DFT results

## NbIn2 (space group P4/mmm)
r2SCAN results
4d-projected local density of states at the Fermi level per eV per niobium atom: 0.64
5s-projected local density of states at the Fermi level per eV per indium atom: 0.025
5p-projected local density of states at the Fermi level per eV per indium atom: 0.13

## Ti6Mn5Ga (space group Immm)
r2SCAN + SOC results
spin contribution to the magnetization: 0.34 T

## BaLiRbCl₄ (space group P2₁/m)
r2SCAN+rVV10 results
rubidium electric field gradient (Vzz): -3.94 ×10²¹ V/m²
electric field gradient asymmetry η at the rubidium nucleus: 0.57
magnitude of the Rb quadrupole coupling constant: 12.7 MHz
highest nuclear quadrupole resonance frequency of rubidium: 6.68 MHz
lithium electric field gradient (Vzz): -0.039 ×10²¹ V/m²
electric field gradient asymmetry η at the lithium nucleus: 0.65

## GaCuNi₃Ca₂Si (space group P3m1)
PBEsol results
K0: 77 GPa

## Pb2AlNbO6 (space group Fm-3m)
MS-B86bl results
mean atomic volume: 12 Å3/atom

## Co4Ga3Ge (space group P4/mmm)
PBEsol results
density of states N(E) averaged over approximately EF ± 0.2 eV: 0.544 states/eV per atom
spin polarization near the Fermi level: 33.10 %
maximum atom-resolved spin moment: 0.579 Bohr magnetons

## wurtzite aluminium nitride (space group P6₃mc), Zn(Al)-Ti(Al) pair
HSE06 results
remark: at or just beyond a band edge in HSE06
(2-/-) defect level above the top of the valence band: 5.65 eV
(2-/-) defect level below the bottom of the conduction band: -0.05 eV

## Sn₂LaKO₆ (space group Imm2)
MACE-MPA-0 (machine-learned potential) results
mean atomic volume: 14 Å3/atom

## Rb3KBe2F8 (space group P-3m1)
r2SCAN results
mean atomic volume: 17 Å3/atom

## ordered Mg₀.₂Cd₀.₈Se (space group I4̄)
HSE06 results
calculated energy band gap: 2.0 eV

## La on ZnS(001)
r2SCAN results
interfacial energy: -4.99 J/m^2

## ordered AlAs₀.₅P₀.₅ (space group P4̄m2)
GW (G0W0 from r2SCAN) results
calculated energy band gap: 2.3 eV

## RhAsS (space group P2₁3)
r2SCAN results
mass per unit volume: 7.115 g/cc
avg. NN distance rNN: 2.337 Å
unit-cell edge length a: 5.808 Å
average distance from the S site to its 4 nearest neighbors: 2.388 Å
experiment: RhAsS (pyrite-type derivative): density 7.22 g/cm³ (298 K, X-ray density)

## gallium mononitride (space group P4₂/mnm)
PBEsol results
isotropic shear modulus μ (Hill approximation): 88.42 GPa
VRH Young's modulus: 227.1 GPa
elastic constant C11: 261.6 GPa
elastic constant C12: 120.3 GPa
elastic constant C13: 116.0 GPa
experiment: GaN (P63mc): shear modulus 120 GPa (isotropic average), Young's modulus 294 GPa

## CrSbS₄ (space group C2/m)
r2SCAN+rVV10 results
E_f: -0.6 eV/atom

## HfSSe on PtTeS
r2SCAN+rVV10 results
adhesion energy: 14.61 meV/Å^2
interlayer spacing: 3.328 Å
interfacial dipole: -0.105 eV

## Pb₄Mg₃S₇ (space group R3̄m), +0.75% shear strain between [1-100] and [0001]
r2SCAN results
calculated minimum direct band gap: 1.262 eV

## LuSrBaAsO₆ (space group F4̄3m)
HSE06 results
remark: doubtful: it includes the strain energy of another functional's geometry
mixing enthalpy with respect to Fm3̄m Ba₂LuAsO₆ and Fm3̄m Sr₂LuAsO₆: 5.346 meV atom⁻¹

## R3̄c Ba₃W₂O₉(112̄0)/P4₂/mnm TiO₂(100) interface
r2SCAN+rVV10 results
work of separation W_sep: 0.67 J/m^2
minimum interfacial distance: 1.75 Å
interfacial dipole: -2.29 eV

## LaAuAs (space group P3m1), (11-20) surface, 11.0 Å film
PET-OMAD-S (machine-learned potential) results
surface energy per unit area: 0.7 J/m^2

## ZnPt₂Ba₂ (space group I4/mmm)
r2SCAN, from the optical spectrum results
plasma frequency of the Drude term: 4.61 eV

## Cu₃Y₅(100) (space group P4/mmm), top layer a half-occupied layer of Y₂Cu₂, then Y₃Cu
r2SCAN results
directionally averaged tensile surface stress: 0.0 N/m

## rock-salt sodium fluoride (space group Fm3̄m)
HSE06 results
remark: without LO-TO splitting
highest Γ-point phonon frequency: 238 1/cm
experiment: highest zone-centre phonon 250.5 cm⁻¹

## GaPdSr₂ (space group R3m)
r2SCAN+rVV10 results
mean Bader atomic volume of strontium: 34.3 Å³
mean Bader atomic volume of palladium: 33.3 Å³
mean Bader atomic volume of gallium: 31.3 Å³

## Bi₂Ni₃S₂ (space group C2/m)
r2SCAN results
absorption cross section per particle volume (C_abs/V) for a small sphere immersed in water, 400 to 700 nm: 16 μm²/μm³
absorption cross section per particle volume (C_abs/V) for a small sphere immersed in water, 700 to 1350 nm: 5.4 μm²/μm³

## Cu₃ErPb₂Sr₂O₈ (space group P4/mmm)
r2SCAN+U results
mean atomic volume: 14 Å3/atom

## ScLuO₂(112̄0) (space group R3̄m), 5.2 Å film
HSE06 results
surface electron affinity χ: 2.5 eV

## Mn₂TlCl₆(101̄0) (space group P3̄1m)
r2SCAN+U+rVV10 results
remark: perhaps lowered by a distortion
surface energy per unit area: 0.3 J/m^2

## RhTeCl (space group C2/m), at 600 K
r2SCAN+rVV10 results
Λ_median of heat-carrying phonons: 18 nm
v_median of heat-carrying phonons: 2.0 km s⁻¹
median lifetime of heat-carrying phonons: 7.9 ps

## Pd₄YSi (space group Cmmm)
r2SCAN results
44 component of the elastic stiffness tensor in Voigt notation: 16.2 GPa
55 component of the elastic stiffness tensor in Voigt notation: 70.6 GPa
66 component of the elastic stiffness tensor in Voigt notation: 41.2 GPa

## DyCuCd (space group P-62m)
r2SCAN results
remark: without LO-TO splitting
highest Γ-point phonon frequency: 184 1/cm

## Ag₂MgSiS₄ (space group I4̄2m)
PBEsol results
remark: doubtful
mh* (harmonic average over directions): 1.046 mₑ